Formula  Space group  Functional  r2SCAN band gap before spin-orbit correction [eV]  experiment
K3Os(SO2)(CN)4·H2O  P-1, no. 2  r2SCAN meta-GGA  2.64  -
NaNO2  Imm2  r2SCAN meta-GGA  2.86  optical gap = 3.14 eV (293.15 K, optical absorption edge)
BiSb3O9  P2_1/m, no. 11  r2SCAN meta-GGA  2.72  -
ZnGa2Br8  C2/m  r2SCAN meta-GGA  3.44  -
Ag2HgSiTe2Se2  C2, no. 5  r2SCAN meta-GGA  0.60  -
Rb2NaBi  P63/mmc  r2SCAN meta-GGA  0.34  -
Cu2MgSiSe2S2  C2, no. 5  r2SCAN meta-GGA  1.68  -
KLaTiO4  P4/nmm  r2SCAN meta-GGA  2.90  band gap = 4.09 eV (powder)